Simulation summary

hexagonal Zr2Fe3Si (space group P6_3/mmc) was studied in r²SCAN, where its density equals 7.15 g/cm^3, its E_hull (compound itself excluded from the hull) equals -13 meV per atom, its cohesion energy equals 5.46 eV per atom and its DOS(EF) equals 0.43 per eV per atom.
Within PBEsol+D3, tetragonal K2HF (space group P4/mmm) is found to have a calculated Eg of 3.92 eV.
Within optB86b-vdW, triclinic NaSiO2(OH) (space group P1) is found to have a magnetic moment of 0.00 Bohr magnetons per atom.
Within PBEsol, cubic NaRhH3 (space group Pm-3m) is found to have a lowest optical phonon frequency at Γ of 192 cm-1, a frequency of the highest optical mode at q = 0 neglecting LO–TO splitting of 1484 cm-1 and a frequency of H vibrating in phase with its periodic images of 984 cm-1.
CoPdCl4 (space group P2/m) was studied in r²SCAN+rVV10, where its atomic volume equals 21.8 Å3/atom.
orthorhombic barium nickel fluoride (space group Cmc2_1) was studied in a switching path (energies and Berry phases in r²SCAN), where its ideal switching field equals 17.1 MV/cm.
tetragonal magnesium imide (space group P4/nmm) was studied in r²SCAN+rVV10, where its E_f equals -0.75 eV per atom.
monoclinic Mn2WBr7 (space group P2) was studied in r²SCAN+U+rVV10, where its magnetic moment equals 0.00 Bohr magnetons per atom.
Within r²SCAN, titanium mononitride is found to have a density of states N(E) averaged over approximately EF ± 0.2 eV of 0.409 states/eV per atom, a ⟨vF⟩ of 7.300 10⁵ m/s, a GH of 200.2 GPa, a Hill-averaged Young's modulus of 490.3 GPa, a c11 of 613.9 GPa and a c12 of 137.6 GPa. When TiN (Fm-3m) is measured, the shear modulus is 176.2 GPa, the Young's modulus is 350 GPa, the C11 is 625 GPa (cubic) and the C12 is 165 GPa (cubic).
Within Boltzmann equation in PET-MAD, on a structure that the potential relaxed and DFT didn't, orthorhombic NaInSnO4 (space group Pnma) (temperature: 300) is found to have a mean LTC at 300 K (phonon Boltzmann equation, machine-learned force field) of 5.93 W/(m·K), a MLIP-BTE lattice thermal conductivity κL in the best-conducting direction at 300 K of 10.70 W/(m·K), a κL along the lowest-κ direction at 300 K (MLIP, BTE) of 3.13 W/(m·K), a κL,max/κL,min at 300 K (MLIP, BTE) of 3.41, an average lattice thermal conductivity without isotope scattering at 300 K from the Boltzmann transport equation with a machine-learned interatomic potential of 5.97 W/(m·K) and an average fractional linewidth Γ/ω at T = 300 K from the phonon BTE with an ML potential of 2.0 %.
L10 PtZn was studied in PBEsol, where its atomic volume equals 14.0 Å3/atom. In experiments on it, the volume is 14.40 Å³/atom (diffraction).
rhombohedral ThPa3Co4Sn4 (space group R3m) was studied in r²SCAN (remark: the magnetic order is undecided), where its highest magnetic moment on any atom equals 0.85 Bohr magnetons, its magnetization equals 0.03 T, its absolute spin polarisation at the Fermi level equals 33 % and its energy of the lowest non-ferromagnetic order relative to the ferromagnetic state equals 0.0 meV per magnetic atom.
lead molybdenum sulfide Chevrel phase was studied in r²SCAN, where its √⟨v_F²⟩ equals 1.48 10⁵ m/s and its ωp,max/ωp,min equals 1.26.
trigonal CdHgSSe (space group P3m1) was studied in PBE, where its minimum optical phonon frequency ω_min at the Γ point (imaginary modes negative) equals 29.51 cm-1.
Li2ZnF4 (space group I-42m) was studied in r²SCAN, where its electronic dielectric constant equals 1.92, its lowest optical phonon frequency equals 135 cm-1, its highest phonon frequency at Γ with the non-analytical term correction equals 651 cm-1, its total width of the hyperbolic bands equals 157 cm-1 and its lowest polar phonon frequency equals 155 cm-1.
U3W2Co9B4 (space group P6/mmm) was studied in r²SCAN, where its E_f equals -0.20 eV per atom.
Within r²SCAN, MgSb2O4 (space group P42/mbc) is found to have a density of 5.11 g/cm^3, an E_hull (compound itself excluded from the hull) of -53 meV per atom and a cohesion energy of 4.51 eV per atom. Experimentally, MgSb2O4 (P42/mbc) has a density of 5.09 g/cm³.
Within PET-OMAD-S (machine-learned potential), tetragonal TlCu2Se2 (space group I4/mmm) is found to have an atomic volume of 20.1 Å3/atom.
cubic K3OI (space group Pm-3m) (pressurized to 2 GPa) was studied in PBEsol+D3(BJ), where its electron effective mass m* equals 0.32 m_0.
trigonal FeRuF6 (space group P321) was studied in r²SCAN+rVV10, where its magnetic moment equals 0.00 Bohr magnetons per atom.
tetragonal stannic bromide (space group I4/mmm) was studied in PBE+D3(BJ), where its calculated Eg equals 0.17 eV.
hexagonal TiGa2 (space group P6/mmm) was studied in r²SCAN, where its E_f equals -0.33 eV per atom.
Within r²SCAN, rhombohedral Sr2CrSbO6 (space group R-3) is found to have a calculated minimum direct band gap of 1.94 eV.
Within r²SCAN+rVV10, 2H-gallium(II) sulfide is found to have a calculated Kane parameter Ep for the transition across the lowest direct bandgap of 2.53 eV.